LDA (VWN) predicts that orthorhombic MoB has a DOS near E_F (about ±0.2 eV) of 0.452 states/eV per atom and a mean Fermi speed of 5.736 10⁵ m/s.

DFT-r2SCAN gives Ti in P6/mmm (at 12 GPa) an average volume per atom of 16 A^3/atom. Experiment gives Ti (P63/mmc) at ambient pressure a volume of 17.66 Å³/atom (diffraction).

DFT-PBEsol predicts that ZrTaNb2N4 in P-6m2, hexagonal has a lattice parameter along the a axis of 2.994 Å, a lattice parameter c of 11.05 Å, a ρ of 9.949 g/cc and a mean nearest-neighbour distance of 2.193 Å.

DFT-r2SCAN predicts that HfSiC2 in R3m, rhombohedral (uniaxial [0001] strain of +2%, laterally clamped) has a mean nearest-neighbour distance of 1.984 Å, a d_min(Hf–first shell) of 2.107 Å and a largest Hf–ligand distance in the first coordination shell of 2.252 Å.

rVV10 predicts that a sheet of TiS3 in P21/m (1 layer) has a cleaving energy of 0.4 J/m^2.

r2SCAN+rVV10 gives B11C58N11 in Pm, monoclinic an E_exfol of 22.3 meV Å⁻².

DFT-r2SCAN predicts that KNaPdTe2 in Imm2, orthorhombic has a ρ of 4.63 g/cc and an energy relative to competing phases of 40 meV/atom.

DFT-r2SCAN predicts that K2Na(BF4)F2 in I-4m2 has an E_form of -3.1 eV/atom.

rev-vdW-DF2 predicts that a two-dimensional crystal of CdCl2 in R-3m, rhombohedral (1-layer-thick film) has a cleaving energy of 0.2 J/m^2.

DFT-PBE gives InSiTe3 in R-3, rhombohedral a ρ of 5.05 g/cc, an energy relative to competing phases of -32 meV/atom and a cohesive energy of 3.04 eV/atom.

PET-OMAD-S (machine-learned potential) predicts that cubic KMgCl3 has a lowest q = 0 optical phonon frequency ν_opt (minus sign if imaginary) of 53.55 cm-1.

DFT-r2SCAN gives Rb2UTiO6 in P4/nmm, tetragonal a ρ of 6.31 g/cc and a cohesive energy of 5.81 eV/atom.

r2SCAN+rVV10 gives MgZrN2 in P-6m2, hexagonal a net spin moment of 0.0 μB/atom.

DFT-r2SCAN gives KLaHf2O6 in Amm2 a harmonic average of the effective mass of holes over crystal directions of 1.407 m_0.

PBE+D3(BJ) predicts that NbWSe4 in Cm, monoclinic has a lattice parameter along the a axis of 12.57 Å, a b of 3.355 Å, a lattice parameter c of 5.809 Å, a ρ of 8.131 g/cc, a mean nearest-neighbour distance of 2.544 Å and a conventional unit-cell parameter β of 98.87 °.

DFT-r2SCAN gives the (001) surface of Ti3Ge3Sb2S in Cmme a workfunction of 5.0 eV.